DFT results

* CuVO(SeO3)2 (space group P21/c, no. 14): r2SCAN+rVV10 O 2p PDOS per atom integrated over occupied states 4.7, oxygen 2p band centre (filled states only, valence band top at zero) -4.46 eV
* Tl4Ge8S3 (space group P-3m1, no. 164), wavelength: 850, thickness: 1500, diameter: 20, bias: 2, gap: HSE06, bands: hse06: HSE06, with r2SCAN's spin-orbit correction calculated photodiode band gap 0.58 eV
* zinc-blende PbTe (space group F-43m): HSE06 volume 48 Å^3/atom [measured: PbTe (Fm-3m): volume 33.36 Å³/atom (120 K, diffraction)]
* La8Co4Au (space group C2/m, no. 12): r²SCAN average QTAIM atomic volume of La 31.8 Å3, average QTAIM atomic volume of Co 23.2 Å3, average QTAIM atomic volume of Au 33.2 Å3
* Ti3ON3 (space group I-43m, no. 217): r²SCAN E_form -2.1 eV/atom
* BaSnSi3O9 (space group P-6c2), interstitial H, in the growth that favours it most: r2SCAN with HSE06 band edges (remark: further charges may be stable) midgap formation energy 0.99 eV
* SrZrTeO6 (space group P312), at 300 K: r²SCAN median mean free path of heat-carrying phonons 25 nm, median group velocity vg of the heat carriers 2.5 km/s, median relaxation time τ of the heat carriers 10 ps
* Hf3Pt12Cu (space group P4/mmm): r²SCAN reflectivity (450 nm) 58 %, reflectivity (550 nm) 58 %, reflectivity (633 nm) 60 %, reflectivity (650 nm) 60 %
* C8H12P4 (space group P-1, no. 2), at 3 GPa: rVV10 volume 10 Å^3/atom
* PdCuZnAl (space group F-43m), (110) surface, 8.4 Å film: r2SCAN+SOC (remark: doubtful: the k-mesh, or the interpolation on it, may be too coarse) vacuum work function 4.8 eV
* Ca2MgPd3Sb4 (space group P-4m2, no. 115): r²SCAN reflectivity (450 nm) 39 %, reflectivity (550 nm) 35 %, reflectivity (633 nm) 36 %, reflectivity (650 nm) 38 %
* Cd3Hg2Zn3S8 (space group P3m1, no. 156): PET-MAD-S 1.6+D3(BJ) (machine-learned potential) (remark: without LO-TO splitting) top zone-centre optical mode 340 cm⁻¹
* CsMoF6 (space group Immm): HSE06 calculated energy gap 2.2 eV
* CaMo2O7 (space group P21), electrons: HSE06 + spin-orbit coupling (remark: The electrons are so heavy that they may hop rather than move in bands, which the calculation assumes) S at carrier concentration 1e+18 cm⁻³ and T = 900 K -816 μV K⁻¹, S at carrier concentration 1e+19 cm⁻³ and T = 900 K -617 μV K⁻¹, S at carrier concentration 1e+20 cm⁻³ and T = 900 K -419 μV K⁻¹, S at carrier concentration 1e+21 cm⁻³ and T = 900 K -218 μV K⁻¹
* ZrHfNi2Ge4 (space group P4mm, no. 99): HSE06 calculated energy gap 0.0 eV
* K2NbRuO6 (space group Fm-3m): MACE-MPA-0 (machine-learned potential) Voigt–Reuss–Hill shear modulus 82.08 GPa, Young's modulus E in the Hill approximation 209.7 GPa, elastic constant C11 308.7 GPa, elastic constant C12 80.84 GPa, elastic constant C44 65.76 GPa, polycrystalline Poisson's ratio ν (Hill average) 0.277